According to r2SCAN+rVV10, orthorhombic Sc2Te3 (Immm) has an energy above the ground-state hull of 36 meV per atom, a cohesion energy of 4.59 eV per atom, a mass density of 5.24 g cm⁻³ and a ΔEf with SOC of -1.397 eV per atom. Experimentally, Sc2Te3 (phase not stated) has a cohesive energy of 4.38 eV per atom (heats of formation) and a density of 5.29 g/cm³.

At the rVV10 level, 3R-NbS2 shows a bulk modulus K of 52 GPa. As measured, it has a bulk modulus of 57 GPa (3-layer polytype, powder X-ray diffraction in a diamond anvil cell to 14 GPa).

According to r2SCAN, cubic Co7NiSi16 (Fm-3m) has a plasma energy ħω_p of 5.9 eV, a Fermi velocity vF (rms) of 0.78 ×10⁶ m/s, a logarithmic average phonon frequency ω_log of 28 meV, a coupling-weighted RMS phonon energy of 34 meV, an electron-phonon coupling constant λ times mean square phonon energy of 390 meV² and an energy below which phonons contribute 50% of the EPC constant λ of 35 meV.

At the r2SCAN level, tetragonal Mg5Pd4Pt (P4/mmm) (+3.38% [100]/[001] shear strain) shows a calculated energy band gap of 0.00 eV.

At the r2SCAN level, orthorhombic LiLa2MnSe5 (Cmc21) shows an energy above the ground-state hull of 4 meV per atom, a cohesion energy of 4.58 eV per atom and a mass density of 5.70 g cm⁻³.

At the r2SCAN level, monoclinic Y3CoAl (C2/m) shows an average QTAIM atomic volume of Y of 20.0 Å^3, an average QTAIM atomic volume of Co of 28.9 Å^3 and an average QTAIM atomic volume of Al of 35.4 Å^3.

According to r2SCAN, orthorhombic ScZr (Cmcm) has a plasma frequency of 3.59 eV, a Fermi-surface rms average of vF of 3.60 ×10⁵ m/s, a ρλ of 14.4 ×10⁻¹⁶ Ω m², a lowest Drude plasma frequency of 3.19 eV, a maximum plasma frequency of 3.86 eV and an electrical resistivity times electron mean free path (ρ·λ) for transport along the best axis of 12.8 ×10⁻¹⁶ Ω m².

At the r2SCAN level, tetragonal Ta5VSb2 (P-4m2) shows an unsigned quadrupole coupling constant (QCC) of Sb of 28.8 MHz and a position of the highest-frequency peak in the antimony NQR spectrum of 7.69 MHz.

According to r2SCAN+rVV10, amorphous Al68Hf32 oxide (remark: a learned potential made the glass) has a harmonic heat capacity at 500 K of 0.556 J/(g K) and a harmonic heat capacity at 600 K of 0.582 J/(g K).

At the r2SCAN with HSE06 band edges level, Sb at the Ge position in tetragonal GeS2 (I-42d) (growth conditions giving the lowest defect formation energy) shows a formation energy (EF = Eg/2) of 1.21 eV.

At the r2SCAN level, monoclinic Cu4CoGe2S7 (C2) shows a vibrational Helmholtz energy A_vib at 50 K of 39 meV per atom, a vibrational Helmholtz energy A_vib at 100 K of 36 meV per atom, a vibrational Helmholtz energy A_vib at 200 K of 20 meV per atom, a vibrational Helmholtz energy A_vib at 298 K of -6 meV per atom, a vibrational Helmholtz energy A_vib at 600 K of -127 meV per atom and a vibrational Helmholtz energy A_vib at 1000 K of -345 meV per atom.

According to r2SCAN, monoclinic Y6CO2N2 (C2/m) (remark: metallic, and in good metals electrons carry most of the heat) has a ratio of bulk modulus to shear modulus of 1.39, a compressional wave velocity of 6.69 km/s, a shear wave velocity of 4.06 km/s, an average sound velocity of 4.48 km/s, a Debye temperature of 526 K and a minimum lattice thermal conductivity κ_min of 1.3 W/m-K.

At the r2SCAN+U level, BiMnO3 (C2/c) shows a square root of the a-axis mean-square displacement of O at 298 K of 0.093 Å, an rms displacement of O along the b axis at 298 K of 0.091 Å and an O c-axis RMS displacement at 298 K of 0.101 Å.

According to r2SCAN, orthorhombic Ca5Ga6 (Cmmm) has a real part of the dielectric function at 633 nm of -3.9 and an ε2 at 633 nm of 16.

According to r2SCAN+SOC, TiV2AlC2 (P63/mmc) has a V/N of 11.3 Å³/atom.

According to r2SCAN+rVV10, a tungsten disilicide (101)/SrN6(011) stack (remark: this method failed a lab check: work of separation) has a separation work of 0.29 J m⁻².

According to HSE06, triclinic MgHgP2O7 (P-1) has a calculated energy band gap of 3.91 eV.

At the r2SCAN+rVV10 level, monoclinic Rb2Y2TiSe6 (C2/m) shows an electron DOS effective mass of 4.1 m_e, a conduction band effective density of states Nc at 300 K of 2.1e+20 cm⁻³, an energy separation to the next conduction band of 0.06 eV, a hole eff. mass of 0.60 m_e, a mh* (DOS) of 1.2 m_e and an effective density of states in the valence band at 300 K of 3.3e+19 cm⁻³.

At the HSE12s level, tetragonal In2Te5 (I4/m) (-3% biaxial strain parallel to (001)) shows a calculated energy band gap of 1.39 eV.

At the r2SCAN+rVV10 shifted to the HSE06 gap level, rhombohedral Ba3Bi2Te2S4 (R-3m) shows a RI (long-wavelength limit) of 3.02, an electronic contribution to the dielectric constant of 9.14, a refractive index at 589 nm of 4.01, an optical anisotropy Δn in the long-wavelength limit of 0.202, a Δn(589 nm) of 0.899 and an E_onset (direct absorption, α = 1/μm) of 1.56 eV.

According to r2SCAN+rVV10, a-Ta0.6Si0.4O2.3 (remark: a learned potential made the glass) has a harmonic heat capacity at 100 K of 0.147 J/(g K), a harmonic heat capacity at 150 K of 0.219 J/(g K), a harmonic heat capacity at 200 K of 0.276 J/(g K), a harmonic heat capacity at 250 K of 0.322 J/(g K), a harmonic heat capacity at 300 K of 0.358 J/(g K) and a harmonic heat capacity at 400 K of 0.409 J/(g K).

At the r2SCAN level, monoclinic LaY3S6 (P21/m) shows a ΔE(VB1–VB2) of 0.37 eV.

At the Boltzmann equation in PET-MAD, on a structure that the potential relaxed and DFT didn't level, rhombohedral TiTa3O6 (R-3) (temperature: 300, grain: 50) shows an orientationally averaged κph at T = 300 K from the BTE with MLIP force constants of 5.77 W/m-K, a lattice thermal conductivity along the most conductive direction at 300 K from the Boltzmann transport equation with a machine-learned potential of 6.80 W/m-K, a lowest directional lattice thermal conductivity at 300 K from the Boltzmann transport equation with a machine-learning interatomic potential of 5.26 W/m-K, a highest-to-lowest directional ratio of lattice thermal conductivity κl at 300 K obtained by solving the BTE with a machine learning potential (MLP) of 1.29, an average lattice thermal conductivity without isotope scattering at 300 K from the Boltzmann transport equation with a machine-learned interatomic potential of 5.77 W/m-K and an average phonon linewidth-to-frequency ratio at 300 K from the Boltzmann transport equation with a machine-learned interatomic potential of 1.71 %.

At the r2SCAN+rVV10 level, monoclinic SbOSe (C2) shows a C44 of 23.2 GPa, a C55 of 12.0 GPa, a C66 of 6.0 GPa, a C15 of -2.4 GPa, a C25 of 6.1 GPa and a C35 of 1.8 GPa.